Calculated properties

Within r²SCAN, barium trisulfide (BaS<sub>3</sub>) (P-42<sub>1</sub>m) (gap: HSE06, wavelength: 589, thickness: 500) is found to have a calculated Kane parameter E<sub>p</sub> for the transition across the lowest direct bandgap of 0.73 eV. Within r²SCAN, PtRuTiSi<sub>2</sub> (I-4m2) (on the lattice of ZrRuPtSi2) is found to have a lowest zone-center optical phonon frequency (negative if imaginary) of 51.79 1/cm. Within r2SCAN+rVV10, tetragonal ytterbium dicarbide is found to have a calculated density of 7.95 g/cm^3, a formation energy ΔE<sub>cp</sub> relative to the most competing phases of 10 meV per atom, a cohesive energy E<sub>c</sub> of 6.20 eV atom⁻¹ and a DOS at the Fermi level of 0.89 per eV per atom. As measured, it has a density of 8.1 g/cm³. Within r²SCAN, TaW<sub>2</sub> (P-3m1) is found to have a ρ(300 K) of 4.3 μΩ·cm. Ni2ZrS4 (I41/a) was studied in r²SCAN, where its bulk modulus B equals 121 GPa. NbYB<sub>4</sub> (Pbam) was studied in r²SCAN, where its net spin moment equals 0.00 Bohr magnetons per atom. cadmium iodate (Cd(IO<sub>3</sub>)<sub>2</sub>) (I-4) was studied in r2SCAN+rVV10, where its net spin moment equals 0.00 Bohr magnetons per atom. Mn<sub>2</sub>F<sub>5</sub> (C2/c) was studied in PBE+U, where its highest magnetic moment on any atom equals 4.10 μB, its magnetisation μ<sub>0M</sub> equals 0.80 T and its energetic preference for ferromagnetism over the lowest-lying alternative ordering equals 10 meV per magnetic atom. beryllium (Be) (P6<sub>3</sub>/mmc) (-2.4% uniaxial strain along [0001]) was studied in PBEsol, where its mean transverse strain ε<sub>trans</sub> equals 0.146 %. Within r²SCAN, hexagonal lithium antimonide is found to have a high-frequency relative permittivity of 7.16, a min. optical phonon freq. (Γ point) of 58 1/cm, a wavenumber of the highest vibrational mode at the Brillouin zone center with TO–LO splitting of 426 1/cm and a mean wavenumber of the polar vibrational modes of 215 1/cm. Na3VCl6 (P21/c) was studied in PBE, where its formation energy equals -1.61 eV atom⁻¹. Within Boltzmann equation in r2SCAN, V<sub>2</sub>RaN<sub>4</sub> (I4/mmm) (temperature: 300) is found to have a r2SCAN BTE lattice thermal conductivity at room temperature, averaged over x, y and z of 5.62 W m-1 K-1. Within r²SCAN, Cs2KNiF6 (Fm-3m) is found to have a formation energy of -2.69 eV atom⁻¹. An ultrathin sheet of ZrAsBr (two layers, turned 180°, As over As) was studied in LDA, where its interlayer binding energy of the bilayer equals 0.152 J/m². Ga<sub>4</sub>Ni<sub>3</sub>Ca<sub>12</sub> (R3) was studied in r²SCAN, where its calculated density equals 2.88 g/cm^3, its formation energy ΔE<sub>cp</sub> relative to the most competing phases equals 103 meV per atom and its cohesive energy E<sub>c</sub> equals 2.85 eV atom⁻¹. NiSc<sub>6</sub>Si<sub>3</sub> (P2<sub>1</sub>/m) was studied in PBE, where its calculated density equals 3.45 g/cm^3, its formation energy ΔE<sub>cp</sub> relative to the most competing phases equals 168 meV per atom, its cohesive energy E<sub>c</sub> equals 4.87 eV atom⁻¹ and its DOS at the Fermi level equals 0.83 per eV per atom. Within r²SCAN, Ir<sub>2</sub>RuB<sub>2</sub> (R3m) (no spin) is found to have a bulk modulus B of 318 GPa. ZrCdBi<sub>2</sub>O<sub>6</sub> (R3) was studied in HSE06 with spin-orbit coupling, where its proportion of conduction band edge spin polarization along one axis, HSE06 hybrid functional equals 95 %, its CB-edge spin splitting Δ<sub>c</sub> from HSE06 equals 293 meV, its HSE06 band gap including spin-orbit coupling equals 3.83 eV, its HSE06 spin splitting at the valence band maximum equals 21 meV, its HSE06 conduction-band-edge Rashba constant equals 1.13 eV Å and its overall single-axis fraction of the CBM spin texture (HSE06) equals 86 %. tetragonal germania (+1.5% biaxial strain in the (001) plane) was studied in PBEsol, where its bulk modulus B equals 199 GPa. As measured, unstrained GeO2 (P42/mnm) has a bulk modulus of 259 GPa (single crystal, ultrasonics). SnS grown at 450 °C (anion share 0.5) with Tl at a doping level of 10^19.2 cm⁻³ was studied in VASP (PBEsol), where its log₁₀(p/cm⁻³) equals 19.21 and its log10 of the compensating charge concentration in cm⁻³ equals 13.57. SnRh<sub>2</sub>SrO<sub>6</sub> (C2/m) (temperature: 300) was studied in Boltzmann equation in PET-MAD, on a structure that the potential relaxed and DFT didn't, where its off-diagonal share of the lattice thermal conductivity at room temperature in an MLIP-based BTE calculation equals 2 %, its four-phonon scattering fraction for heat-carrying phonons at room temperature (BTE, MLIP) equals 5 % and its MLIP-BTE mean free path Λ<sub>50</sub> at 50% thermal conductivity accumulation at room temperature equals 28.3 nm. Cd<sub>3</sub>SeI<sub>4</sub> (P1) was studied in HSE06, where its net spin moment equals 0.00 Bohr magnetons per atom. Within PBEsol, Ba<sub>2</sub>ClF<sub>3</sub> (Pn-3m) is found to have a conduction-band effective mass of 0.49 m₀. Cs2SnGeBr6 (Amm2) was studied in r2SCAN+rVV10, where its net spin moment equals 0.00 Bohr magnetons per atom. Within r2SCAN+rVV10, the LaSbS (112) surface (I4/mmm) is found to have an electron work function of 3.40 eV. A sheet of SnGeSe4 (C2/m) (2 layers) was studied in PBE+D3(BJ), where its energy of cleavage equals 0.39 J/m². InCsCl<sub>3</sub> (Fm-3m) was studied in r2SCAN+rVV10, where its calculated density equals 3.63 g/cm^3, its formation energy ΔE<sub>cp</sub> relative to the most competing phases equals 30 meV per atom and its cohesive energy E<sub>c</sub> equals 3.25 eV atom⁻¹. BaTh2C6 (C2/m) was studied in r2SCAN, from the optical spectrum, where its ħω_p (Drude) equals 4.29 eV. indium monosulfide (InS) (Pnnm) was studied in r²SCAN, where its mean atomic volume equals 24.9 Å³/atom. Experiment gives InS (Pnnm) a volume of 23.29 Å³/atom (diffraction). Na<sub>6</sub>Ge<sub>2</sub>O<sub>7</sub> (C2/c) was studied in HSE06, where its calculated VBM–CBM gap equals 4.66 eV. Within r²SCAN, Sn<sub>3</sub>NiAc (Cmmm) is found to have a bandwidth of hyperbolic dispersion of 0.00 eV, a metric chroma (C*) of 4, a lightness index L* of 76, a CIE a* of 3, a CIELAB yellow-blue coordinate b* of 3 and a plasma energy (minimum over polarisation directions) of 2.00 eV. Within PET-MAD-S 1.6 (machine-learned potential), Sr2NCl (R-3m) (-1.5% biaxial strain in the (0001) plane) is found to have a lowest zone-center optical phonon frequency (negative if imaginary) of 109.9 1/cm.